Calculated properties

PET-MAD-S 1.6 (machine-learned potential) predicts that Au$_{2}$Cs$_{3}$I (C2/c) has a bulk modulus of 9 GPa.

r²SCAN+U gives MnCaO$_{2}$ (Fd$\bar{3}$m) a bulk modulus of 135 GPa.

DFT (PBEsol) gives AgAu (P$\bar{6}$m2) a bulk modulus of 145 GPa.

PET-OMat-S (machine-learned potential) gives Sc3In2GaN6 (P3m1) a bulk modulus of 132 GPa.

DFT (r2SCAN) gives Ge4TeSeS4 (P1) a bulk modulus of 9 GPa.

r²SCAN+U predicts that K2Ni(NO3)4 (Cc) has a bulk modulus of 21 GPa.

DFT (r2SCAN) predicts that Ga$_{2}$CoMn (P4/mmm) has a bulk modulus of 129 GPa.

r²SCAN+rVV10 gives La6GeAs3S2 (C2/m) a bulk modulus of 72 GPa.

DFT (r2SCAN) gives Al$_{2}$AuPd$_{3}$ (P2$_{1}$/m) a bulk modulus of 169 GPa.

DFT (r2SCAN) gives Sn$_{2}$Al$_{2}$SrBa$_{2}$ (Immm) a bulk modulus of 34 GPa.

DFT (r2SCAN) predicts that TmCu4Al8 (I4/mmm) has a bulk modulus of 115 GPa.

DFT (PBEsol) predicts that KRb3SeSO6 (P3m1) has a bulk modulus of 27 GPa.

PET-OMat-S+D3(BJ) (machine-learned potential) gives Hf2PtSe4Te2 (Cm) (remark: doubtful: the cell is unstable against strain in DFT) a bulk modulus of 34 GPa.

r²SCAN+rVV10 predicts that chalcopyrite SnBeP$_{2}$ has a bulk modulus of 81 GPa.

rVV10 predicts that TiSHBr (R3m) has a bulk modulus of 49 GPa.

DFT (r2SCAN) gives BiPdSe (P213) a bulk modulus of 87 GPa.

DFT (r2SCAN) predicts that LaGa3 (P63/mmc) has a bulk modulus of 69 GPa.

DFT (r2SCAN) predicts that Pd2PtAg2Au2 (C2/m) has a bulk modulus of 159 GPa.

DFT (r2SCAN) predicts that CuMn$_{3}$Nd$_{2}$Ge$_{4}$ (P$\bar{4}$m2) has a bulk modulus of 88 GPa.

r²SCAN+U gives BaCo$_{2}$P$_{2}$O$_{8}$ (R$\bar{3}$) a bulk modulus of 79 GPa.

PET-MAD-S 1.6 (machine-learned potential) predicts that AlAuTi (F$\bar{4}$3m) has a bulk modulus of 130 GPa.

DFT (r2SCAN) gives TiO$_{2}$-II (Pbcn) a bulk modulus of 229 GPa. In experiments on it, the bulk modulus is 258 GPa (powder).

DFT (r2SCAN) predicts that CdAg$_{2}$SiS$_{4}$ (Pc) has a bulk modulus of 60 GPa.

DFT (r2SCAN) predicts that PdPtS2 (Pmmm) has a bulk modulus of 125 GPa.